Calculated properties

| Crystal | Symmetry | experimental value | Functional | ν (Hill average) | Longitudinal acoustic velocity (polycrystalline average) [km/s] | Transverse elastic wave velocity in the polycrystal [km/s] | θD from the mean sound velocity [K] |
|---|---|---|---|---|---|---|---|
| Li3N | Pm-3m | Li3N (alpha, hexagonal, P6/mmm): Debye temperature = 670 K (single crystal, calorimetric, heat-pulse relaxation calorimetry) | DFT (PBEsol) | 0.252 | 8.602 | 4.952 | 674.7 |